zinc-blende GaSb (F-43m), -1.6% biaxial strain in the (001) plane by DFT-LDA -> lowest optical phonon at the zone centre (negative if imaginary) 235.8 cm⁻¹
Zn2GeTe4 (I-42m) by r2SCAN meta-GGA -> lowest optical phonon at the zone centre (negative if imaginary) 57.26 cm⁻¹
In3Al2AsSb4 (R3m), at 2 GPa by r2SCAN meta-GGA -> lowest optical phonon at the zone centre (negative if imaginary) 27.39 cm⁻¹
ordered Sn₀.₈Ge₀.₂Se (R-3m) by r2SCAN meta-GGA -> lowest optical phonon at the zone centre (negative if imaginary) -76.14 cm⁻¹
Na₂Ag₃Br₅ (C2/m) by DFT (PBEsol) -> lowest optical phonon at the zone centre (negative if imaginary) 39.26 cm⁻¹, mean electronic relative permittivity 4.784, long-wavelength refractive index (mean over directions) 2.187
silver phosphate (Ag₃PO₄) (P-3m1), +1% strain along the [11-20] axis, no transverse cell relaxation by HSE06 hybrid DFT -> lowest optical phonon at the zone centre (negative if imaginary) 24.93 cm⁻¹
Ca₂VAsO₇ (Cm), +1% strain along the [100] axis, no transverse cell relaxation by r2SCAN meta-GGA -> lowest optical phonon at the zone centre (negative if imaginary) 108.3 cm⁻¹, mean electronic relative permittivity 3.144, long-wavelength refractive index (mean over directions) 1.773
MgLu2SiO6 (R-3) by r2SCAN meta-GGA -> lowest optical phonon at the zone centre (negative if imaginary) 89.48 cm⁻¹, mean electronic relative permittivity 3.873, long-wavelength refractive index (mean over directions) 1.968
ordered AlTe₀.₂₅Se₀.₂₅S₀.₅ (R3m) by r2SCAN+D3(BJ) -> lowest optical phonon at the zone centre (negative if imaginary) 21.57 cm⁻¹
Sc₄PtNi₂In (R-3m) by DFT (PBEsol) -> lowest optical phonon at the zone centre (negative if imaginary) 22.67 cm⁻¹
Zr₂WSi₆ (C222), lattice fixed to that of Ta₂WSi₆ by DFT (PBEsol) -> lowest optical phonon at the zone centre (negative if imaginary) 112.4 cm⁻¹
MgPtRhIn (F-43m) by DFT (PBEsol) -> lowest optical phonon at the zone centre (negative if imaginary) 122.6 cm⁻¹
ScGaAlN3 (I4mm) by DFT (PBEsol) -> lowest optical phonon at the zone centre (negative if imaginary) 140.6 cm⁻¹
ordered CsO₄I₀.₅Br₀.₅ (I-4m2), (001)-plane biaxial strain: +1.5%, cell clamped out of plane by r2SCAN+D3(BJ)-ATM -> lowest optical phonon at the zone centre (negative if imaginary) -40.99 cm⁻¹, mean electronic relative permittivity 2.437, long-wavelength refractive index (mean over directions) 1.561, birefringence (extraordinary less ordinary index) -0.005
rutile germanium dioxide, shear strain of +1.5% between the [001] and [110] directions by r2SCAN+D3(BJ) -> lowest optical phonon at the zone centre (negative if imaginary) 163.9 cm⁻¹, mean electronic relative permittivity 3.985, long-wavelength refractive index (mean over directions) 1.996; vs observed: unstrained GeO2 (P42/mnm): electronic permittivity 4.4 (along c); unstrained GeO2 (tetragonal, rutile, P42/mnm): refractive index 2.05
ordered Cd₀.₇₅Zn₀.₂₅Te (R3m) by MACE-MPA-0 (machine-learned potential) -> lowest optical phonon at the zone centre (negative if imaginary) 23.01 cm⁻¹
ordered Cd₀.₅Zn₀.₅Se₀.₅Te₀.₅ (P3m1), under biaxial strain of -1.5% in the (0001) plane by r2SCAN meta-GGA -> lowest optical phonon at the zone centre (negative if imaginary) 23.21 cm⁻¹
L12 CrPd₃ (Pm-3m) by HSEsol (remark: not the ground state) -> lowest optical phonon at the zone centre (negative if imaginary) 140.4 cm⁻¹
Fr₂WOCl₅ (I4mm) by r2SCAN meta-GGA -> lowest optical phonon at the zone centre (negative if imaginary) 26.31 cm⁻¹
ordered MgTe₀.₂₅Se₀.₇₅ (Pm-3m), (111)-plane biaxial strain: +2%, cell clamped out of plane by r2SCAN meta-GGA -> lowest optical phonon at the zone centre (negative if imaginary) 57.90 cm⁻¹
FrPtF₆ (R-3m), under biaxial strain of +2% in the (0001) plane by DFT (PBEsol) -> lowest optical phonon at the zone centre (negative if imaginary) 34.40 cm⁻¹
Fr₆H₂BrCl₃ (Cm), under biaxial strain of -1.5% in the (100) plane by r2SCAN meta-GGA -> lowest optical phonon at the zone centre (negative if imaginary) 20.09 cm⁻¹, mean electronic relative permittivity 2.642, long-wavelength refractive index (mean over directions) 1.625
ordered NaIn₀.₅Al₀.₅Se₂ (I-4) by DFT (PBEsol) -> lowest optical phonon at the zone centre (negative if imaginary) 50.21 cm⁻¹, mean electronic relative permittivity 5.203, long-wavelength refractive index (mean over directions) 2.281
NaLiTeO₄ (I-4), uniaxial strain ε = +0.8% along [110] by DFT (PBEsol) -> lowest optical phonon at the zone centre (negative if imaginary) 135.3 cm⁻¹
MgYAu2Cd2 (P-3m1), +1% biaxial strain in the (0001) plane by HSE06 hybrid DFT -> lowest optical phonon at the zone centre (negative if imaginary) 48.33 cm⁻¹
ordered MgScMo₀.₅W₀.₅O₄ (C2/m), external pressure of 5 GPa by PET-OMat-S (machine-learned potential) (remark: not the ground state; doubtful: it relaxed to a cell whose proportions differ from the given one's by over 8%) -> lowest optical phonon at the zone centre (negative if imaginary) 101.8 cm⁻¹
CsGaBr₃ (C2/m) by DFT (PBEsol) -> lowest optical phonon at the zone centre (negative if imaginary) 28.14 cm⁻¹, mean electronic relative permittivity 3.116, long-wavelength refractive index (mean over directions) 1.765
Ti₃AuN (Pm-3m) by r2SCAN meta-GGA -> lowest optical phonon at the zone centre (negative if imaginary) 135.0 cm⁻¹
HfSi3C4 (Amm2) by PET-OMAD-S (machine-learned potential) -> lowest optical phonon at the zone centre (negative if imaginary) 121.1 cm⁻¹
GaAl₂N₃ (Imm2), under biaxial strain of -2% in the (001) plane by r2SCAN meta-GGA -> lowest optical phonon at the zone centre (negative if imaginary) 217.5 cm⁻¹, mean lattice thermal conductivity at 300 K 131.1 W/(m K), mean lattice thermal conductivity at 300 K with a single isotope of each element 138.3 W/(m K)
GaBr₂Cl (P1) by rVV10 -> lowest optical phonon at the zone centre (negative if imaginary) 64.97 cm⁻¹
ordered Mg₀.₅Cd₀.₅S₀.₅Se₀.₅ (Pmm2), external pressure of 0.5 GPa by r2SCAN meta-GGA -> lowest optical phonon at the zone centre (negative if imaginary) 65.73 cm⁻¹, mean lattice thermal conductivity at 300 K 9.578 W/(m K), mean lattice thermal conductivity at 300 K with a single isotope of each element 9.951 W/(m K)